First-principles data

At the PBE level, RuCoGa2 (P4/mmm) shows a compression modulus of 191 GPa.
At the PBEsol level, TiMoVC2 (R3m) shows a compression modulus of 248 GPa.
According to r2SCAN, SmMnB2 (Pnma) has a compression modulus of 116 GPa.
According to r2SCAN, TiVAl2 (P4/mmm) has a compression modulus of 137 GPa.
According to SevenNet-l3i5 (machine-learned potential), YNbO4 (P2/c) has a compression modulus of 140 GPa.
According to EAM (force field), FePd (Pm-3m) (remark: not the ground state) has a compression modulus of 170 GPa.
At the r²SCAN+rVV10 level, LiCaAs (Pnma) shows a compression modulus of 23 GPa.
At the SevenNet-l3i5 (machine-learned potential) level, NbVMo (I4mm) shows a compression modulus of 186 GPa. In experiments on NbVMo (alloy, Im-3m), the bulk modulus is 223.1 GPa (from elastic constants measured by in-situ neutron diffraction).
At the r²SCAN+U level, Li2FeAlO4 (P2/m) shows a compression modulus of 143 GPa.
According to PET-OMAD-S (machine-learned potential), A7 Sb (at a pressure of 2 GPa) has a compression modulus of 54 GPa. As measured, Sb (rhombohedral, R-3m) at ambient pressure has a bulk modulus of 38.2 GPa.
According to r2SCAN, BaReO2N (P4/mmm) (no spin) has a compression modulus of 217 GPa.
According to PET-OMat-S (machine-learned potential), GaIn2As2Sb (I-4m2) has a compression modulus of 47 GPa.
According to PBE, SrZn2N2 (P-3m1) has a compression modulus of 109 GPa.
At the PBEsol level, rock-salt CsBr (Fm-3m) shows a compression modulus of 13 GPa. Experimentally, CsBr (CsCl structure, Pm-3m) has a bulk modulus of 15.9 GPa (298 K, adiabatic).
According to AM05, SrMgS2 (P4/mmm) has a compression modulus of 59 GPa.
At the PBEsol level, BaPbMo2O8 (I-4) shows a compression modulus of 69 GPa.